Computed values

Compound & Space group & Functional & Result & measured \\
\hline
HfAuGa & P-6m2 & PBEsol+SOC & λep 0.30; proportion of the total e-ph coupling strength λ carried by the three lowest-lying branches 30 %; Tc 0.00 K; anisotropic superconducting transition temperature 0.00 K; electronic specific heat coefficient γ including electron-phonon enhancement 3.1 mJ/(K² mol of formula units); total density of states at EF (spin up + spin down) 0.34 per eV per atom & - \\
Y3RhIn5 & No. 189 & r2SCAN meta-GGA & λep 0.20; proportion of the total e-ph coupling strength λ carried by the three lowest-lying branches 15 %; Tc 0.00 K; anisotropic superconducting transition temperature 0.00 K; electronic specific heat coefficient γ including electron-phonon enhancement 7.7 mJ/(K² mol of formula units); total density of states at EF (spin up + spin down) 0.30 per eV per atom & - \\
BaPtSi3 & No. 107 & r2SCAN meta-GGA & λep 0.52; proportion of the total e-ph coupling strength λ carried by the three lowest-lying branches 20 %; Tc 2.0 K; anisotropic superconducting transition temperature 2.2 K; superconducting transition temperature from the McMillan formula 2.3 K; Tc^AD 2.3 K & electron–phonon coupling constant = 0.5 (BaNiSn3 type, by McMillan's formula, assuming mu* = 0.13), superconducting temperature = 2.25 K (on a polycrystal) \\
Ti4Ru5Zn & No. 123 & r2SCAN meta-GGA & λep 0.29; proportion of the total e-ph coupling strength λ carried by the three lowest-lying branches 25 %; Tc 0.00 K; anisotropic superconducting transition temperature 0.13 K; electronic specific heat coefficient γ including electron-phonon enhancement 13 mJ/(K² mol of formula units); total density of states at EF (spin up + spin down) 0.43 per eV per atom & - \\
MnNi7 & No. 225 & DFT (PBEsol) & electron-phonon coupling strength in the minority spin channel 0.27; minority-spin transport electron-phonon coupling constant 0.30 & - \\
Pt2Ge & I4/mmm & r2SCAN meta-GGA & λep 0.27; proportion of the total e-ph coupling strength λ carried by the three lowest-lying branches 72 %; Tc 0.00 K; anisotropic superconducting transition temperature 0.13 K; electronic specific heat coefficient γ including electron-phonon enhancement 2.3 mJ/(K² mol of formula units); total density of states at EF (spin up + spin down) 0.26 per eV per atom & - \\
YRhGe2 & No. 71 & r2SCAN meta-GGA & λep 0.32; proportion of the total e-ph coupling strength λ carried by the three lowest-lying branches 15 %; Tc 0.00 K; anisotropic superconducting transition temperature 0.00 K; electronic specific heat coefficient γ including electron-phonon enhancement 3.0 mJ/(K² mol of formula units); total density of states at EF (spin up + spin down) 0.24 per eV per atom & - \\
Sc4PdPt2Zn & No. 166 & PBEsol+SOC & λep 0.54; proportion of the total e-ph coupling strength λ carried by the three lowest-lying branches 45 %; Tc 0.81 K; anisotropic superconducting transition temperature 0.97 K; superconducting transition temperature from the McMillan formula 0.95 K; Tc^AD 0.97 K & - \\
ScRhIrSi2 & I-4m2 & PBEsol+SOC & λep 0.32; proportion of the total e-ph coupling strength λ carried by the three lowest-lying branches 32 %; Tc 0.00 K; anisotropic superconducting transition temperature 0.00 K; electronic specific heat coefficient γ including electron-phonon enhancement 6.7 mJ/(K² mol of formula units); total density of states at EF (spin up + spin down) 0.43 per eV per atom & - \\
CaMg2Au & Cmcm & r2SCAN meta-GGA & λep 0.25; proportion of the total e-ph coupling strength λ carried by the three lowest-lying branches 24 %; Tc 0.00 K; anisotropic superconducting transition temperature 0.00 K; electronic specific heat coefficient γ including electron-phonon enhancement 5.4 mJ/(K² mol of formula units); total density of states at EF (spin up + spin down) 0.46 per eV per atom & - \\
SrLaRu2Ge2 & P4mm & r2SCAN meta-GGA & λep 0.40; proportion of the total e-ph coupling strength λ carried by the three lowest-lying branches 37 %; Tc 0.22 K; anisotropic superconducting transition temperature 0.27 K; superconducting transition temperature from the McMillan formula 0.27 K; Tc^AD 0.27 K & - \\
Ca2VIr3 & No. 194 & r2SCAN meta-GGA & λep 0.46; proportion of the total e-ph coupling strength λ carried by the three lowest-lying branches 12 %; Tc 0.74 K; anisotropic superconducting transition temperature 1.8 K; superconducting transition temperature from the McMillan formula 0.84 K; Tc^AD 0.86 K & - \\